Calculated properties

* TiRuNiSi2 (#119): AM05 density of states within about 0.2 eV of the Fermi level 0.576 states/eV per atom
* NbTi3N4 (#65): PBEsol bulk modulus 309 GPa
* 3R-WS2 (R3m), sheet, 3 layers: r²SCAN+D3(BJ) cleavage energy 0.47 J/m2
* beta-tin (#141), -0.8% (001) biaxial strain: r2SCAN density of states within about 0.2 eV of the Fermi level 0.421 states/eV per atom, mean Fermi velocity 13.64 10⁵ m/s, Drude plasma energy (mean over directions) 9.145 eV, Drude plasma energy (in the basal plane) 9.382 eV, Drude plasma energy (along c) 8.651 eV, resistivity times mean free path, ρλ (mean over directions) 8.662 10⁻¹⁶ Ω m²
* MnNiPd (#107): r2SCAN density 9.29 g/cm³, energy above competing phases 147 meV/atom, cohesive energy 4.22 eV/atom, states at Fermi level 0.43 per eV per atom
* YHfCu2Al (#136), NSP calculation: r2SCAN formation energy -0.30 eV/atom
* sinoite (disilicon dinitride oxide), 1.5 GPa: LDA volume 11.6 Å³/atom [experimental value: Si2N2O (Cmc21) at ambient pressure: volume 11.70 Å³/atom (diffraction)]
* lanthanum arsenide (#225), at the lattice parameters of LaP: r2SCAN mean distance to the nearest neighbour 3.036 Å, mean distance from the As site to its 6 nearest neighbours 3.036 Å
* InSn3 (#139): r2SCAN computed band gap 0.00 eV
* tin diselenide (#166): r²SCAN+rVV10 shear modulus 18 GPa, Young's modulus 46 GPa
* strontium zinc oxide (#63): r2SCAN volume 16.0 Å³/atom [experimental value: SrZnO2 (Pnma): volume 13.90 Å³/atom (diffraction)]
* Cd2AsI (#156), atomically thin sheet, 1 monolayer: PBE+D3(BJ) cleavage energy 0.27 J/m2
* BAl2P2As (#44), (100) face, 7.3 Å thick: PBE0@PBE computed band gap 2.41 eV
* WTaCuAl5 (#123): r2SCAN bulk modulus 156 GPa
* δ-titanium hydride (#225): r2SCAN (remark: the magnetic order is undecided) magnetic moment 0.07 μB/atom
* Sc2Hf2Ru7As6 (#69): r2SCAN volume 15.7 Å³/atom